First-principles data

Crystal; Symmetry; experiment; Theory; Resistivity at 300 K (a) [μΩ cm]; Resistivity at 300 K (c) [μΩ cm]
MoNiP; P-62m; -; DFT-r2SCAN; 95; 96
Y2BiSb; R-3m; -; PBEsol + SOC; 22; 22
ordered Ta0.5Nb0.5C; P4/mmm; -; DFT-r2SCAN; 22; 21
211 MAX phase V2AlC; -; resistivity 26 μΩ cm (295 K), resistivity 25 μΩ cm (300 K); DFT-r2SCAN; 14; 62